DFT results

crystal, space group, system, theory, remark, result, experiment
MgPd3P, -, "thin film exposing the (010) face, thickness ≈ 8 Å, indices referred to the ordered cell, Zn substituted for the outermost Mg", PBEsol, -, work function 4.9 eV, -
In5AlP4Sb2, Cm, -1% uniaxial strain along [010], r²SCAN, -, "energy relative to the unstrained cell 0.758 meV/atom; uniaxial stress, positive in tension -0.883 GPa", -
HfW, "Pm-3m, cubic", -, r²SCAN, -, volume 18 Å³/atom, -
La2PtZn3, Pmm2, -, r²SCAN, -, states at the Fermi level per eV per atom of its element (La 5d) 1.05; states at the Fermi level per eV per atom of its element (La 4f) 0.12; states at the Fermi level per eV per atom of its element (Pt 5d) 0.11; states at the Fermi level per eV per atom of its element (Zn 3d) 0.008, -
Ga4GeSb2Se, "I-42m, tetragonal", -, r²SCAN, -, mean static permittivity 17.1; mean polar phonon 25 meV; mean phonon 19 meV, -
CeHf7O16, P-1, -, r²SCAN, -, free path beyond which half of the heat is carried at 300 K by the Boltzmann equation in r2SCAN 31.9 nm; share of the heat-carrying phonons' scattering that is by four-phonon collisions at 300 K by the Boltzmann equation in r2SCAN 6.0 %, -
NiIr4Ga5, "P4/mmm, tetragonal", -, r²SCAN, -, plasma frequency 4.04 eV; rms Fermi velocity 4.77 ×10⁵ m/s; resistivity times mean free path 17.5 ×10⁻¹⁶ Ω m²; lowest plasma frequency 3.69 eV; highest plasma frequency 4.20 eV; resistivity times mean free path along best axis 16.3 ×10⁻¹⁶ Ω m², -
GaAlP2, "R3m, rhombohedral", -, r²SCAN, signs depend on the cell's orientation, Pockels coefficient (r33) -1.05 pm/V; Pockels coefficient (r22) 0.94 pm/V; Pockels coefficient (r13) 0.73 pm/V; Pockels coefficient (r51) 0.67 pm/V, -
V4Nb, "R-3m, rhombohedral", -, PBEsol, -, volume 14 Å³/atom, -
K2TlCl3, Immm, -, PBEsol, -, lowest optical phonon at the zone centre (negative if imaginary) 46.40 cm⁻¹; mean electronic relative permittivity 3.047; long-wavelength refractive index (mean over directions) 1.746, -
Mo3Si4C7, R3m, at 10 GPa, r²SCAN, "doubtful: the average over energy may be far from the value at the Fermi level itself, and can even change the other way", density of states within about 0.4 eV of the Fermi level 0.335 states/eV per atom, -
Y4SiSeS2, "P2/m, monoclinic", "neutral selenium-site vacancy (VSe), calculated in a cell of 32 atoms", r²SCAN+SOC, -, density of states within about 0.4 eV of the Fermi level 0.336 states/eV per atom, -
Ca6PN2I3, "C2/m, monoclinic", -, HSE06, -, calculated band gap 3.0 eV, -
La3SnO6, "R-3, rhombohedral", -, r²SCAN, -, bulk modulus 116 GPa, -
ScTa4Ru5, "P4/mmm, tetragonal", -, r²SCAN, -, plasma frequency 4.19 eV; rms Fermi velocity 3.79 ×10⁵ m/s; resistivity times mean free path 12.0 ×10⁻¹⁶ Ω m²; lowest plasma frequency 2.64 eV; highest plasma frequency 4.78 eV; resistivity times mean free path along best axis 9.27 ×10⁻¹⁶ Ω m², -
TiPd12Sb3, "P4/mmm, tetragonal", -, r²SCAN, -, mean Bader charge (Ti) 1.59 e; mean Bader charge (Pd) -0.28 e; mean Bader charge (Sb) 0.59 e, -
Ba2FeS3, "Pnma, orthorhombic", -, r²SCAN+rVV10, without LO-TO splitting, top optical phonon 334 cm-1, -
Zn2P2Se6, "R-3, rhombohedral", -, r²SCAN+SOC, -, valence spin splitting 0.00 meV; valence spin splitting coefficient α 0.00 eV Å; conduction spin splitting 0.00 meV; conduction spin splitting coefficient α 0.00 eV Å, -
Sr3ScAs3, "Cmce, orthorhombic", -, r²SCAN+rVV10, -, energy above hull 47 meV/atom; cohesive energy 4.15 eV/atom; density 4.17 g/cm³, -
TaBO4, "I4_1/amd, tetragonal", -, r²SCAN, -, calculated least direct gap with spin-orbit coupling 4.07 eV, -
BaRhAl4Si2, "P4/mmm, tetragonal", -, r²SCAN, -, field gradient Vzz (Al) 2.72 ×10²¹ V/m²; field gradient's asymmetry (Al) 0.57; quadrupole coupling size (Al) 9.63 MHz; highest NQR line (Al) 2.74 MHz; field gradient Vzz (Si) 2.24 ×10²¹ V/m²; field gradient's asymmetry (Si) 0.00, -
ZrSe2, "Pbca, orthorhombic", -, DD-r²SCANH, -, calculated smallest direct gap 1.303 eV, ZrSe2 (P-3m1): smallest direct gap 1.61 eV
GeAsSe, "Pnna, orthorhombic", temp. 300 K, r²SCAN+rVV10, -, cubic forces at classical thermal displacements percent of harmonic 15; four phonon percent of heat carrying phonons scattering 10; tunnelling percent of conductivity 3, -
BaNiP2O7, "P-1, triclinic", -, r²SCAN+U, -, elastic constant (C44) 33.4 GPa; elastic constant (C55) 32.2 GPa; elastic constant (C66) 30.3 GPa; elastic constant (C14) -2.5 GPa; elastic constant (C15) 1.8 GPa; elastic constant (C16) 6.4 GPa, -